Computed values

| compound | symmetry | system | theory | result | experimental value |
|---|---|---|---|---|---|
| orthorhombic AgFeF4 | Cmcm | - | r2SCAN+U | distance to the next valence band of its spin 0.02 eV | - |
| Heusler YAu2In | - | - | r²SCAN | lattice constant a 6.951 Å; density 11.82 g/cm³; mean distance to the nearest neighbour 3.010 Å | a = 6.893 Å |
| monoclinic CaCrF5 | P21/c | - | HSE06 | electronic permittivity 2.18; refractive index 1.48; birefringence 0.014; reflectance below the gap 0.037; electronic polarisability 6.53 Å³ per formula unit | - |
| tetragonal LiBTiO4 | I-4 | - | GGA-PBEsol | static permittivity 8.0 | - |
| hexagonal Nb3VTe8 | P-6m2 | - | rVV10 | density of states within about 0.4 eV of the Fermi level 0.770 states/eV per atom; spin polarisation near the Fermi level 0.31 %; shear modulus (Hill average) 21.19 GPa; Young's modulus (Hill average) 53.57 GPa; elastic constant C11 88.39 GPa; elastic constant C12 26.14 GPa | - |
| AgScSi2O6 | C2/c | - | HSE06 | energy of formation -2.71 eV per atom | - |
| HfNb2P | Cmcm | - | r²SCAN | elastic constant (C44) 110 GPa; elastic constant (C55) 117 GPa; elastic constant (C66) 86.8 GPa | - |
| monoclinic Ag8InSn2 | C2/m | - | r²SCAN | unscreened plasma energy of free electrons 5.36 eV; least unscreened plasma energy over polarisations 5.12 eV; lowest plasmon 8.99 eV; plasmonic quality −ε1/ε2 at 633 nm 0.64; sunlight absorbed by an opaque piece 28 %; daylight through a 10 nm film 23 % | - |
| monoclinic InVF3 | C2/m | - | r2SCAN+U+rVV10 | gap slope with pressure -43.5 meV/GPa; computed gap slope with log volume 0.69 eV; computed least direct gap slope with log volume 0.55 eV; log moment slope with log volume 0.08; hydrostatic bulk modulus 15.9 GPa | - |
| rhombohedral Y6ReO12 | R-3 | - | r²SCAN | mean electron mass 5.70 electron masses | - |
| (001)-oriented orthorhombic chromium dioxide surface | Pnma | terminated by 2 O, with Cr beneath | r²SCAN | outer atoms move out from slab middle (O) -0.06 Å | - |
| monoclinic Ag3Au3Sn2 | C2/m | - | r²SCAN | mean Bader basin volume (Ag) 17.7 Å³; mean Bader basin volume (Au) 21.0 Å³; mean Bader basin volume (Sn) 19.0 Å³ | - |
| tetragonal Ta2MnCoIr2Zn2 | P-4m2 | - | r²SCAN | log moment slope with log volume 0.98; hydrostatic bulk modulus 205 GPa | - |
| monoclinic Li3La2NpS6 | C2/m | - | r2SCAN shifted to the HSE06 gap | refractive index at long wavelengths 2.38; electronic permittivity 5.67; refractive index at 589 nm 2.73; birefringence at long wavelengths 0.217; birefringence at 589 nm 0.552; onset of direct absorption at 1 per μm 2.09 eV | - |
| orthorhombic La5AuSe4 | Immm | - | r2SCAN+rVV10 | states at the Fermi level per eV per atom of its element (La 5d) 0.93; states at the Fermi level per eV per atom of its element (La 4f) 0.14; states at the Fermi level per eV per atom of its element (Au 5d) 0.11; states at the Fermi level per eV per atom of its element (Se 4p) 0.072 | - |
| rhombohedral RbLi6IrO6 | R-3m | - | r²SCAN | nearest neighbours (Li–O) 1.92 Å; nearest neighbours (Ir–O) 2.01 Å; nearest neighbours (Rb–Li) 2.97 Å | - |
| monoclinic Ba2Cu2ZrS5 | C2/m | at 300 K | r²SCAN | median free path (heat carriers) 17 nm; median speed (heat carriers) 2.2 km/s; median lifetime (heat carriers) 8.1 ps | - |
| P21/c Ba2TiO4(10-1) on Fd-3m Si(110) | - | - | r2SCAN+rVV10 with HSE06 band edges | valence offset (film less substrate) -3.53 eV; conduction offset (film less substrate) 1.11 eV | - |
| MoSi2-type Hf2Cu | - | - | r²SCAN | shear modulus 60.5 GPa; Young's modulus 157 GPa; Poisson ratio 0.29; density 12.6 g/cm³; hydrostatic bulk modulus 126 GPa; universal anisotropy index 0.22 | - |
| orthorhombic Mg8PtSn2 | Immm | - | r²SCAN | mean Bader basin volume (Mg) 7.9 Å³; mean Bader basin volume (Pt) 61.4 Å³; mean Bader basin volume (Sn) 55.3 Å³ | - |
| trigonal Cm2GeBr2 | P-3m1 | - | r2SCAN+rVV10 | energy above hull 0.0 meV/atom; cohesive energy 4.57 eV/atom; density 7.95 g/cm³; net moment 0.00 μB per formula unit; formation energy with spin-orbit coupling -1.487 eV/atom | - |
| hexagonal molybdenum diselenide | P-6m2 | carriers: electrons | PBEsol, with the gap widened to HSE06's | electronic permittivity with the gap widened to HSE06's 12.0; static permittivity with the gap widened to HSE06's 12.4 | - |
| orthorhombic Ta5Si | Cmmm | - | r²SCAN | bulk modulus 205 GPa | - |
| monoclinic Ba3SnP3 | P21/c | Ge incorporated on the P sublattice (Ge_P), site 4e at 0.34 0.03 0.08 | HSE06 | transition level above valence band (+1/0) 0.11 eV; transition level below conduction band (+1/0) 1.27 eV; transition level above valence band (0/-1) 0.48 eV; transition level below conduction band (0/-1) 0.89 eV | - |
| orthorhombic Ti2V2Al3 | Cmmm | - | r²SCAN | energy of formation -0.32 eV per atom | - |
| tetragonal CaSc2Mg | P4mm | - | r²SCAN | absorption of a small sphere in water (400 to 700 nm) 28 μm²/μm³; absorption of a small sphere in water (700 to 1350 nm) 6.4 μm²/μm³ | - |
| rhombohedral Mg3IrZn8 | R3m | - | r²SCAN | nearest neighbours (Zn–Zn) 2.47 Å; nearest neighbours (Mg–Zn) 2.80 Å; nearest neighbours (Ir–Zn) 2.87 Å | - |
| monoclinic PbN3Cl | P21/m | - | SG4 | mean electronic relative permittivity 5.281; long-wavelength refractive index (mean over directions) 2.298 | - |
| HfTi7N8 | Fm-3m | - | revTPSS | net moment 0.00 μB per atom | - |
| Rb4CaPu3O12 | Im-3m | - | r2SCAN+U | mean Bader charge (Rb) 0.85 e; mean Bader charge (Ca) 1.64 e; mean Bader charge (Pu) 2.68 e; mean Bader charge (O) -1.09 e | - |
| Y2CuGe6 | Amm2 | (011) surface, ending in half a plane of Ge over Ge and Ge | r²SCAN | work function 4.39 eV | - |
| orthorhombic TaMoTe4 | Pmn21 | - | r²SCAN | density 8.11 g/cm³; energy above competing phases 9 meV/atom; cohesive energy 4.12 eV/atom; states at Fermi level 0.41 per eV per atom | - |